Measured properties

Researchers measured Fe3C (Pnma, Z = 4, diffraction) and found that its cell volume V is 155.4 Å³. When Tb5Sb3 (D8_8, P63/mcm, Z = 2) is measured, the cell volume V is 434.4 Å³. When TiPo (P63/mmc, Z = 2, diffraction) is measured, the cell volume V is 90.66 Å³. When BaTiF6 (BaSiF6 type, R-3m, hexagonal axes, Z = 3) is measured, the cell volume V is 340.9 Å³. Researchers measured ZnMnO3 (R-3, hexagonal axes, 30 atoms per cell, powder neutron diffraction) and found that its cell volume V is 294.3 Å³. Researchers measured Mg2Ca (hexagonal, P63/mmc, 12 atoms per cell, X-ray diffraction) and found that its cell volume V is 341.6 Å³. Researchers measured C3H8O2NCl (P212121, 60 atoms per cell, diffraction) and found that its cell volume V is 654.1 Å³. When PrB6 (CaB6 type, Pm-3m, 7 atoms per cell) is measured, the cell volume V is 69.99 Å³.